Calculated properties

Formula; Symmetry; Case; Method; Remark; Result; measured
NaClO2; #15; -; r2SCAN meta-GGA; -; "electric field gradient Vzz at Na 0.58 ×10²¹ V/m²; quadrupole asymmetry parameter for sodium 0.91; absolute value of the nuclear quadrupole coupling constant of sodium 1.46 MHz; highest ν_NQR(Na) 0.826 MHz; electric field gradient Vzz at Cl -51.9 ×10²¹ V/m²; quadrupole asymmetry parameter for chlorine 0.47"; -
W2Se3S; #187; -; r2SCAN+rVV10; -; "percent a-axis strain at 1% volumetric strain 0.12; relative change in cell parameter c (%) for a relative volume change of 1% 0.76"; -
HgCu2SiS4; #121; -; r2SCAN meta-GGA; -; theoretical Eg 0.70 eV; -
TiSc4N5; #139; -; r2SCAN+DMFT at 600 K with no U on the anions, paramagnetic, from the conductivity under 0.5 eV; -; DMFT plasma frequency from the optical conductivity below 0.5 eV 3.80 eV; -
Sn11Mg4Te16; #123; -; r2SCAN+rVV10; -; "volumetric mass density 6.03 g/cc; energy relative to competing phases 53 meV atom⁻¹; E_coh per atom 3.17 eV per atom; Fermi-level density of states 0.27 per eV per atom"; -
GeI2; #166; -; DFT-LDA; -; theoretical Eg 1.82 eV; GeI2 (P-3m1): band gap 2.59 eV (optical measurement)
FrAs4O6Br; #191; -; r2SCAN+rVV10; -; formation energy from the elements -1.45 eV per atom; -
CoH4C6O3; #2; -; r2SCAN+rVV10; -; formation energy from the elements -0.32 eV per atom; -
KRb3Cl4F4; Amm2; +1.8% shear strain between [001] and [100]; r2SCAN meta-GGA; without LO-TO splitting; top zone-centre optical mode 428 cm⁻¹; -
Al2MgTeO6; #15; at 300 K; r2SCAN meta-GGA; -; "50% quantile of the κL-weighted phonon frequency distribution for a 100 nm grain size 91 cm⁻¹; 90% quantile of the κL-weighted phonon frequency distribution for a 100 nm grain size 297 cm⁻¹"; -
Y4CAsSe2; P2/m; -; r2SCAN meta-GGA; -; volume per atom 22.4 Å^3/atom; -
InZnAsSe; #160; -; HSE06 hybrid DFT; -; theoretical Eg 1.03 eV; -
PdO2F2; #2; at 1 GPa; DD-RSH-CAM; -; theoretical minimum direct band gap 3.256 eV; -
Mg7Sr6; #166; -; r2SCAN meta-GGA; -; "modulus of elasticity in shear 11.3 GPa; E 28.9 GPa; Poisson's ratio σ 0.28; volumetric mass density 2.48 g/cc; bulk modulus −V(∂P/∂V) 21.6 GPa; universal elastic anisotropy index 0.33"; -
Sr2MnWO6; P21/c; -; r2SCAN+U; -; "electric field gradient Vzz at Sr -3.96 ×10²¹ V/m²; quadrupole asymmetry parameter for strontium 0.66; absolute value of the nuclear quadrupole coupling constant of strontium 29.2 MHz; highest ν_NQR(Sr) 4.69 MHz; electric field gradient Vzz at Mn 0.46 ×10²¹ V/m²; quadrupole asymmetry parameter for manganese 0.28"; -
AlBPSb; #156; -; HSE06 hybrid DFT; -; theoretical minimum direct band gap 1.843 eV; -